compound  symmetry  observed  theory  constant-volume heat capacity at 50 K [J/(mol K)]  constant-volume heat capacity at 100 K [J/(mol K)]  constant-volume heat capacity at 200 K [J/(mol K)]  constant-volume heat capacity at 298 K [J/(mol K)]  constant-volume heat capacity at 600 K [J/(mol K)]  constant-volume heat capacity at 1000 K [J/(mol K)]
scheelite-type barium molybdate(VI) (BaMoO4)  -  heat capacity = 118.4 J/(mol K) (298.15 K, low-temperature calorimetry)  r²SCAN  33.0  66.0  98.4  115.8  137.4  144.6
BaAl2Te4  P4/nbm  -  r2SCAN+rVV10  80.5  122.5  154.7  164.5  172.2  173.6
caesium manganate (Cs2MnO4)  Pnma  -  r2SCAN+U  65.8  96.6  124.6  140.7  161.7  169.4
La3CoAlS7  P63  -  r²SCAN  77  169  248  274  293  296